- barium phosphate (space group P21/c): DFT (r2SCAN) electron occupation of the 5p subshell per barium atom 5.9, band center ε_5p − E_VBM of occupied Ba states -10.51 eV, electron occupation of the 3p subshell per phosphorus atom 1.1, band center ε_3p − E_VBM of occupied P states -4.36 eV, electron occupation of the 2p subshell per oxygen atom 5.2, band center ε_2p − E_VBM of occupied O states -2.13 eV
- C2H10AlN (space group P21/c): r²SCAN+rVV10 electron occupation of the 2p subshell per carbon atom 3.2, band center ε_2p − E_VBM of occupied C states -4.88 eV
- CoPtMn (space group Imm2): DFT (PBEsol) (remark: doubtful) mass density 13.96 g/cm^3, mean nearest-neighbour (NN) spacing 2.541 Å, cell length a 2.618 Å, lattice constant b 3.591 Å, length of lattice vector c 7.817 Å, mean distance d_avg of the 12 nearest atoms from the Mn site 2.585 Å
- Ba2GdPaO6 (space group Fm-3m): hybrid DFT (HSE06) theoretical smallest valence-to-conduction band separation at the same k-point 5.35 eV, theoretical band gap with SOC 5.02 eV
- Hf2ZrSnS8 (space group P1), P1 order: rev-vdW-DF2 formation energy from the elements -1.39 eV per atom
- Y3Fe8Ni (space group R-3m): DFT (r2SCAN) normalized volume derivative of the magnetic moment, (V/M)(dM/dV) 0.72, bulk modulus under hydrostatic loading 109 GPa
- monoclinic ZrO2 (space group P21/c), C on O's site next to Mg on Zr's site: hybrid DFT (HSE06) (remark: shallow levels aren't counted) most negative thermodynamically stable charge state -4 e
- C5H5ClCuN3O2 (space group P21/c): r²SCAN+rVV10 shifted to the HSE06 gap theoretical absorption onset energy minus bandgap 0.12 eV, direct absorption onset at α = 10 μm⁻¹ 3.72 eV, absorption coefficient at 589 nm from direct transitions 2.5 per μm, photovoltaic efficiency limit of a 0.5 μm film from direct optical transitions 20.4 %
- TiNiRhAu (space group Pmmm): DFT (r2SCAN) formation energy from the elements -0.51 eV per atom
- CaRu2C2 (space group Fddd): DFT (PBEsol) θ_D from elastic constants 444.8 K
- amorphous 69.5Ta2O5·30.5ZrO2: r²SCAN+rVV10 (remark: a learned potential made the glass) isochoric specific heat capacity from harmonic phonons at 100 K 0.133 J g⁻¹ K⁻¹, isochoric specific heat capacity from harmonic phonons at 150 K 0.196 J g⁻¹ K⁻¹, isochoric specific heat capacity from harmonic phonons at 200 K 0.245 J g⁻¹ K⁻¹, isochoric specific heat capacity from harmonic phonons at 250 K 0.281 J g⁻¹ K⁻¹, isochoric specific heat capacity from harmonic phonons at room temperature 0.309 J g⁻¹ K⁻¹, isochoric specific heat capacity from harmonic phonons at 400 K 0.346 J g⁻¹ K⁻¹
- BaIn2O4 (space group P21/c): DFT-LDA theoretical band gap 1.46 eV; vs experiment: band gap = 2.8 eV (monoclinic, powder, diffuse reflectance)
- RbKGa3 (space group I4/mmm): r²SCAN with spin–orbit coupling spin splitting of the valence band 0.00 meV, α (VB spin splitting) 0.00 eV Å, conduction-band spin splitting 0.00 meV, linear spin-splitting coefficient of the conduction band 0.00 eV Å
- germanium difluoride (space group P212121): r²SCAN with spin–orbit coupling spin splitting of the valence band 0.00 meV, conduction-band spin splitting 59 meV
- LiCaBiF6 (space group P-31c): DFT (r2SCAN) EFG V_zz (Li) -0.043 ×10²¹ V/m², EFG asymmetry parameter η at the Li site 0.00, magnitude of C_Q(Li) 0.041 MHz, highest NQR transition frequency for Li 0.021 MHz, EFG V_zz (Ca) 1.92 ×10²¹ V/m², EFG asymmetry parameter η at the Ca site 0.00
- Ti2CuSb3 (space group P-4m2): DFT (PBEsol) ⟨γ⟩_Wulff 1.06 J m⁻², Wulff area ratio A_{hkl}/A_total for the dominant form 29 %, flatness of the Wulff polyhedron 1.253, degree of elongation of the equilibrium particle shape 1, sphericity of the equilibrium crystal shape 0.92, E_form (5 nm NP) -0.186 eV per atom
- Nb3Te4 (space group P63/m), dilute Rh solute: r²SCAN+rVV10 (remark: it replaces Nb; with a chemical potential of -0.65 eV for the replaced atom) enthalpy of solution from the pure element 0.32 eV
- YZr5O9Se2F (space group Pmm2): DFT (r2SCAN) formation energy from the elements -3.41 eV per atom
- Y3C2 (space group R-3m), -0.8% biaxial strain in the (11-20) plane: DFT (PBEsol) atomic volume 20.3 Å3/atom
- Mg2SiO4 (space group P-3m1), holes: HSE06 with spin–orbit coupling Seebeck coefficient (1e+18 cm⁻³ doping, 600 K) 758 μV/K, Seebeck coefficient (1e+19 cm⁻³ doping, 600 K) 560 μV/K, Seebeck coefficient (1e+20 cm⁻³ doping, 600 K) 363 μV/K, Seebeck coefficient (1e+21 cm⁻³ doping, 600 K) 176 μV/K
- CaZrZn17 (space group R3m): DFT (r2SCAN) (remark: metallic, and in good metals electrons carry most of the heat) B/G 1.56, P-wave velocity V_P 4.97 km s⁻¹, transverse elastic wave velocity v_t 2.93 km s⁻¹, average acoustic velocity 3.24 km s⁻¹, characteristic Debye temperature Θ 390 K, κ_ph,min 0.98 W/(m·K)
- SnSTe (space group P21/c): r²SCAN+D3(BJ) mass density 4.612 g/cm^3, mean nearest-neighbour (NN) spacing 2.540 Å, cell length a 7.429 Å, lattice constant b 8.094 Å, length of lattice vector c 7.212 Å, lattice parameter β (conventional cell) 112.4 degrees
- BiMgTeO6 (space group P-31c): DFT (r2SCAN) (remark: has imaginary modes; may be too low, without LO-TO splitting) phonon cutoff frequency 699 cm⁻¹
- La4VOSe6 (space group P63mc): DFT (r2SCAN) modulus of rigidity 32.8 GPa, Young's modulus of elasticity 85.1 GPa, Poisson's ratio 0.30, mass density 6.20 g/cm^3, bulk modulus under hydrostatic loading 70.2 GPa, Ranganathan–Ostoja-Starzewski anisotropy index 0.08